Computed values

Formula & Space group & System & Theory & Remark & Result & lab value \\
\hline
tetragonal LiCo2Ge & No. 123 & - & PBEsol+DMFT & - & electronic heat capacity coefficient γ 5.696 mJ/(mol K²) & - \\
tetragonal Al2Cu2Ni2VHf & No. 115 & - & r²SCAN & - & energy above hull 67 meV/atom; cohesive energy 4.79 eV/atom; states at Fermi level 0.29 per eV per atom; unenhanced Sommerfeld coefficient 5.52 mJ/(mol K²); density 8.29 g/cm³; formation energy with spin-orbit coupling -0.380 eV/atom & - \\
monoclinic Pt7Pd4Sb & No. 12 & - & r²SCAN & - & energy above hull 47 meV/atom; cohesive energy 5.00 eV/atom; states at Fermi level 1.16 per eV per atom; unenhanced Sommerfeld coefficient 32.9 mJ/(mol K²); density 17.06 g/cm³; formation energy with spin-orbit coupling -0.099 eV/atom & - \\
orthorhombic GaPtNiCa2 & No. 44 & at 6 gigapascals & PBEsol+DMFT & - & electronic heat capacity coefficient γ 5.460 mJ/(mol K²) & - \\
orthorhombic Al6Co5Pt & No. 65 & - & PBEsol+DMFT & - & electronic heat capacity coefficient γ 38.22 mJ/(mol K²) & - \\
tetragonal AlCo2Ta & No. 123 & - & PET-OMAD-S (machine-learned potential) & - & lowest optical phonon at the zone centre (negative if imaginary) 132.5 cm⁻¹; mean linear thermal expansion coefficient at 300 K 8.761 10⁻⁶/K; mean Grüneisen parameter at 300 K 1.747; heat capacity at constant pressure at 300 K 91.64 J/(mol K); entropy at 298.15 K 112.80 J/(mol K) & - \\
tetragonal GaMnTi2 & No. 123 & - & r²SCAN & - & cohesive energy 4.20 eV/atom; states at Fermi level 0.79 per eV per atom; unenhanced Sommerfeld coefficient 7.40 mJ/(mol K²); density 5.85 g/cm³ & - \\
glassy B2O3-P2O5-Al2O3-Li2O (molar ratio 52:22:18:8) & - & - & r2SCAN+rVV10 & a learned potential made the glass & vibrational entropy at 300 K 1.66 k_B per atom; zero-point energy 115 meV/atom & - \\
orthorhombic Ru6WSc5 & No. 65 & - & r2SCAN, harmonic, at constant volume & - & harmonic heat capacity at 298 K by r2SCAN 277 J/(mol K) & - \\
trigonal PuCu2CsCl8 & No. 164 & - & r2SCAN+rVV10 & - & energy above hull 163 meV/atom; cohesive energy 3.43 eV/atom; states at Fermi level 0.72 per eV per atom; unenhanced Sommerfeld coefficient 20.3 mJ/(mol K²); density 3.45 g/cm³; formation energy with spin-orbit coupling -1.505 eV/atom & - \\
cubic Tl & No. 229 & - & r²SCAN & - & energy above hull 5 meV/atom; cohesive energy 2.08 eV/atom; states at Fermi level 0.44 per eV per atom; unenhanced Sommerfeld coefficient 1.05 mJ/(mol K²); density 11.28 g/cm³; formation energy with spin-orbit coupling 0.005 eV/atom & density 11.54 g/cm³ (β); Tl (hcp, P63/mmc): cohesive energy 43 kcal/mol (heat of sublimation); Tl (α, A3, P63/mmc): Sommerfeld coefficient 1.47 mJ/(mol K²) \\
tetragonal Co4Si & No. 87 & - & r²SCAN & - & energy above hull 84 meV/atom; cohesive energy 4.82 eV/atom; states at Fermi level 0.68 per eV per atom; unenhanced Sommerfeld coefficient 8.00 mJ/(mol K²); density 8.10 g/cm³ & - \\
tetragonal Pt3BaP & No. 129 & - & r²SCAN & - & energy above hull 35 meV/atom; cohesive energy 5.35 eV/atom; states at Fermi level 0.47 per eV per atom; unenhanced Sommerfeld coefficient 5.60 mJ/(mol K²); density 12.84 g/cm³; formation energy with spin-orbit coupling -0.806 eV/atom & - \\
tetragonal RuO2 & No. 136 & double counting: following, bands: pbesol, kelvin: 600 & PBEsol+DMFT at 600 K & - & magnetic ions' share of the states at the poorer edge of the gap by DMFT, taken as 0 if there is no gap or a wide band sets it 0.00 %; electronic heat capacity coefficient by DMFT 14.7 mJ/(mol K²) & RuO2 (P42/mnm): Sommerfeld coefficient 5.13 mJ/(mol K²) (from 1.1 to 10 K, from the heat capacity, on a single crystal) \\
monoclinic InPd2Mg8 & No. 12 & - & r²SCAN & - & energy above hull 12 meV/atom; cohesive energy 2.54 eV/atom; states at Fermi level 0.28 per eV per atom; unenhanced Sommerfeld coefficient 7.3 mJ/(mol K²); density 3.98 g/cm³ & - \\
tetragonal Al2Pd5ScY2 & No. 127 & - & r²SCAN & - & energy above hull 87 meV/atom; cohesive energy 4.86 eV/atom; states at Fermi level 0.61 per eV per atom; unenhanced Sommerfeld coefficient 14.4 mJ/(mol K²); density 7.36 g/cm³ & - \\